Simulation summary

| compound | space group | case | theory | remark | result | expt. |
|---|---|---|---|---|---|---|
| Tl₂SnTe₅ | I4/mcm, #140 | - | r2SCAN+rVV10 | - | mass per unit volume 7.25 g/cm3; energy relative to competing phases -1 meV/atom; cohesion energy 2.82 eV atom⁻¹ | density = 7.54 g/cm³ (tetragonal, directly measured density) |
| BaHfSb2O8 | C2/m | on the lattice of BaHfAs2O8 | HSE06 | - | calculated Eg^dir 4.352 eV | - |
| V₂Cr₃Si₃ | Ibam, #72 | - | r²SCAN | - | plasma frequency ωp 1.42 eV; Fermi-surface rms average of vF 1.29 ×10⁵ m/s; electrical resistivity times electron MFP 34.5 ×10⁻¹⁶ Ω m²; minimum unscreened plasma frequency 1.35 eV; highest plasma frequency ωp in any direction 1.51 eV; product of resistivity and electron mean free path along the most favourable axis 33.3 ×10⁻¹⁶ Ω m² | - |
| Cu₂HgGeS₄(001)/Ba₃V₂O₈(01-12) junction | - | - | r2SCAN+rVV10 | - | interface separation energy 0.66 J/m2; minimum interfacial distance 1.93 Å; interface dipole potential 1.35 eV | - |
| Hf₄N₃ | R3m, #160 | - | r2SCAN, harmonic | - | maximum phonon frequency (r2SCAN) 569 1/cm; softest cell-doubling zone-boundary phonon in r2SCAN (imaginary frequencies given as negative) 25 1/cm; top-to-bottom frequency ratio of the lowest-lying gap in the r2SCAN phonon spectrum (set to 1 in the absence of a gap) 2.114 | - |
| Pd₅Al₆ | P-3m1, #164 | - | r²SCAN | - | room-temperature resistivity 12.0 micro-ohm cm | - |
| La₂Zr₂O₇ | C2/m, #12 | Al_Zr defect | r2SCAN with HSE06 band edges | further charges may be stable | number of unpaired electrons per defect of charge +2 1; number of unpaired electrons per defect of charge +1 0.00; number of unpaired electrons per defect of charge -1 0.00 | - |
| HoTl(111)/Te₄O₉(0001) junction | - | - | r2SCAN+rVV10 | this method failed a lab check: work of separation | interface separation energy 2.98 J/m2 | - |
| Ba2PtGa7 | P-4m2 | - | r²SCAN | - | imaginary part of the dielectric constant due to interband transitions at 3 eV 13; imaginary part of the dielectric constant due to interband transitions at 5 eV 7.0 | - |
| RhSnRuO₆ | P4₂nm, #102 | - | r²SCAN | - | magnetic moment per atom 0.12 Bohr magnetons per atom | - |
| LaHgGe | C2/m | - | r²SCAN | - | Fermi-level density of states g(EF) in the presence of SOC 0.47 per eV per atom | - |
| Tl₃TaSe₄ | I-43m, #217 | - | r2SCAN+rVV10 and r2SCAN | signs depend on the cell's orientation | e14 coefficient -0.46 C/m2 | - |
| I41/a BaWO4(001) on R-3m RbLuO2(0001) | - | - | r2SCAN+rVV10 with HSE06 band edges | - | VBM of BaWO₄ relative to RbLuO₂ -5.03 eV; CBM of BaWO₄ relative to RbLuO₂ -3.98 eV | - |
| NiSiP2 | P-4m2 | +0.5% biaxial strain in the (001) plane | HSE06 | - | DOS near EF (about ±0.2 eV) 0.242 states/eV per atom; average vF 7.743 10⁵ m/s | - |
| Pu₇SiCl₁₂ | R-3, #148 | - | r2SCAN+U | - | cell volume per atom 32.5 Å³ per atom | - |
| Rb₅Gd₂Sc₃O₁₀ | Cmcm, #63 | - | an estimate of Ce³⁺'s light (r2SCAN+U ΔSCF and a learned potential's force constants, scaled to measurement) | - | estimated Ce³⁺ 5d→4f emission energy 1.77 eV | - |
| hexagonal P₄O₁₀ | R3c, #161 | - | PBEsol | it relaxed far from the starting structure | cell volume per atom 18.1 Å³ per atom | volume = 14.48 Å³/atom (diffraction) |
| Ir₂CoAl₄ | R-3m, #166 | (0001) slab, 13.3 Å film | HISS+SOC | doubtful: it includes the strain energy of another functional's geometry | surface energy σ 1.71 J/m2 | - |
| SrZnOTe | P6₃mc, #186 | +1.5% biaxial strain in the (10-10) plane, other dimensions held | r²SCAN | - | lowest optical-branch frequency at the BZ center (negative for an imaginary mode) 36.83 1/cm; mean high-frequency relative permittivity 5.412; mean long-wavelength refractive index 2.326 | - |
| YHfPt2 | P21/m | - | r²SCAN | - | yttrium electric field gradient (Vzz) -2.49 ×10²¹ V/m²; η of the EFG at Y 0.07; η of the EFG at Hf 0.03 | - |
| BiCd₂SbO₆ | R3, #146 | - | r2SCAN shifted to the HSE06 gap | - | refractive index for 589 nm light polarised normal to the c axis 2.29; refractive index n in the crystallographic c direction at λ = 589 nm 2.24 | - |
| Gd₂O₂Te | I4/mmm, #139 | - | r²SCAN | without scattering by spins | lattice thermal conductivity κa at room temperature from r2SCAN BTE calculations 6.63 W m⁻¹ K⁻¹; phonon thermal conductivity along b at room temperature from r²SCAN Boltzmann transport calculations 6.63 W m⁻¹ K⁻¹; lattice thermal conductivity κL in the c direction at room temperature from the phonon BTE with the r2SCAN functional 1.94 W m⁻¹ K⁻¹; directionally averaged lattice thermal conductivity κl at room temperature for a monoisotopic composition (Peierls–Boltzmann equation, r2SCAN) 5.11 W m⁻¹ K⁻¹; largest eigenvalue of κ_lat (r2SCAN, phonon BTE, T = 300 K) 6.63 W m⁻¹ K⁻¹ | - |
| Ba₂SrZn₂Ge₂ | R-3m, #166 | - | r2SCAN+rVV10 | - | E_exf per unit area 40.9 meV/Å^2; exfoliation energy E_exf 96 meV/atom; interlayer binding energy for an energetically more favourable stacking 41.2 meV/Å^2; single-layer work function Φ 2.77 eV | - |
| Zr₃RhPtAuZn₃ | P-6, #174 | - | r²SCAN | metallic, and in good metals electrons carry most of the heat | ratio of bulk to shear moduli (K/G) 2.70; longitudinal wave velocity 4.67 km/s; transverse speed of sound 2.32 km/s; average acoustic velocity 2.61 km/s; Debye temperature 300 K; theoretical minimum κL 0.77 W m⁻¹ K⁻¹ | - |
| ε-W₂C | - | +0.8% uniaxial strain along [0001] | TASK | - | DOS near EF (about ±0.2 eV) 0.526 states/eV per atom | - |
| ScNi₄Au | F-43m, #216 | +1.2% uniaxial strain along [111] | PET-MAD-S 1.6 (machine-learned potential) | - | strain energy per atom 1.214 meV/atom; uniaxial stress (+ tensile, − compressive) 2.504 GPa | - |
| Mg₄TeSe₃ | R3m, #160 | at 300 K | r2SCAN+rVV10 | - | cubic force at classical thermal amplitudes (% of harmonic) 22; percentage contribution of four-phonon processes to the scattering of heat-carrying phonons 16; percentage contribution of tunneling to thermal conductivity 1 | - |
| C18H12N2O2 | P-1 | - | HSE06 | - | calculated band gap Eg 1.81 eV | C18H12N2O2 (P-1): optical gap = 2.1 eV (film, UV-Vis absorption onset) |
| MnTiO₃-II | - | - | r2SCAN+U | - | calculated band gap of the nonpolar reference structure 2.24 eV | - |
| glassy As₄₄S₂₉Se₂₇ | - | - | r2SCAN with HSE06's shift | a learned potential made the glass; this method failed a lab check: Tauc gap, between like materials | calculated Eg (Tauc) 1.695 eV | - |
| glassy SiO₂-CaO-Al₂O₃ (34 mol% CaO and 6.4 mol% Al₂O₃, balance SiO₂) | - | - | r2SCAN+rVV10 | a learned potential made the glass; this method failed its lab check; its conductivities tend to be low | κAF(100 K) 0.446 W m⁻¹ K⁻¹; κAF(150 K) 0.606 W m⁻¹ K⁻¹; κAF(200 K) 0.712 W m⁻¹ K⁻¹; κAF(250 K) 0.786 W m⁻¹ K⁻¹; κAF(400 K) 0.911 W m⁻¹ K⁻¹; κAF(500 K) 0.955 W m⁻¹ K⁻¹ | - |
| CoNi5 | P4/mmm | - | PBEsol | - | vt (polycrystal) 3.509 km/s; Debye temperature ΘD from the average sound velocity 534.2 K | - |